Compound  Space group  Case  Theory  Remark  Result  expt.
BiTa2S7  No. 6  -  r2SCAN+rVV10  -  average volume per atom 21.9 A^3/atom  -
double perovskite Ba2NiOsO6  -  -  r2SCAN+U  -  imaginary dielectric function ε_2 (interband only) at 3 eV 5.3; imaginary dielectric function ε_2 (interband only) at 5 eV 0.64  -
CaLa2Pt2  No. 127  -  MACE-MPA-0 (machine-learned potential)  without LO-TO splitting  highest Γ-point phonon frequency 155 cm⁻¹  -
Co2Rh  No. 62  (102) facet  r2SCAN  -  surface energy per unit area 2.30 J/m2  -
YAgHfS4  No. 74  -  r2SCAN shifted to the HSE06 gap  -  calculated optical absorption onset relative to E_g 0.31 eV; lowest photon energy with direct absorption coefficient α_dir ≥ 10 μm⁻¹ 3.31 eV; absorption coefficient at 589 nm from direct transitions 2.1 per μm; ideal solar conversion efficiency of a 0.5 micron thick PV cell without phonon-assisted absorption 19.3 %  -
La2IrZn7  No. 115  -  r2SCAN  -  V_zz(La) -1.27 ×10²¹ V/m²; La quadrupolar coupling constant C_Q (absolute value) 6.34 MHz; highest pure quadrupole resonance frequency of lanthanum 1.36 MHz  -
glassy Si0.634B0.085N0.28:H (18 at.% H, 2.011 g/cc)  -  -  r2SCAN+rVV10  a learned potential made the glass  E 89.1 GPa; average bond length d_avg 2.042 angstrom; formation energy -0.268 eV/atom; P -1.9 GPa  -
lithium monoarsenide (LiAs)  No. 14  -  HSE06  -  calculated bandgap energy 0.99 eV  -
Rb2LiYBr6 elpasolite  No. 225  -  r2SCAN+SOC  -  CB spin-splitting coefficient α 0.00 eV Å  -
ZnGeAsP  I212121  -  r2SCAN  -  E_above_hull 7 meV per atom; atomization energy per atom 3.15 eV/atom; mass density 4.78 g/cm^3  -
MnOsAl3  No. 123  -  r2SCAN  -  maximum local moment m_max 3.06 Bohr magnetons; saturation magnetic polarisation J_s 0.49 T; magnitude of the spin polarization at the Fermi level 10 %; energy of the lowest non-ferromagnetic order relative to the ferromagnetic state 10 meV per magnetic atom  -
CuIn  No. 87  -  r2SCAN+SOC  -  calculated bandgap energy 0.00 eV  -
Cs5Pt2At  No. 140  -  r2SCAN  -  ⟨V_Bader⟩(Cs) 40.4 Å³; ⟨V_Bader⟩(Pt) 43.6 Å³; ⟨V_Bader⟩(At) 69.5 Å³  -
lithium peroxide (LiO)  No. 12  uniaxial strain ∥ [010]: -3.6%, transverse dimensions constant  PBE0-1/3  -  calculated bandgap energy 6.64 eV  unstrained LiO (P63/mmc): optical gap = 3.0 eV (powder, 295 K, UV/Vis diffuse reflectance)
Cu2HgI4  P-42m  -  r2SCAN+rVV10 shifted to the HSE06 gap  -  n_o(589 nm) 2.66; refractive index along the c axis at 589 nm 2.75  Cu2HgI4 (I-42m): refractive index = 2.168 (film, at 1064 nm)
C12H32O22Yb2  No. 2  -  r2SCAN+rVV10  -  depth of the other spin channel's band edge below the valence band maximum 0.32 eV; spin splitting between the conduction band edges 4.30 eV  -